orthorhombic PtZr$_2$Si$_2$ (Immm, no. 71) was studied in SevenNet-0 (machine-learned potential), where its energy of formation equals -1.03 eV/atom. Within r2SCAN+rVV10, Ca3MgN2 (C2/m) is found to have an energy of formation of -0.85 eV/atom. Within SCAN, C14 HfMn2 (P63/mmc) is found to have an energy of formation of -0.15 eV/atom. As measured, HfMn2 (P63/mmc) has a formation enthalpy of -61 kJ/mol, or -0.21 eV per atom (by direct synthesis calorimetry). triclinic C$_{16}$H$_{16}$N$_2$O$_4$ (P$\bar{1}$, no. 2) was studied in HSE06+D3(BJ) (remark: doubtful: it includes the strain energy of another functional's geometry), where its energy of formation equals -0.24 eV/atom.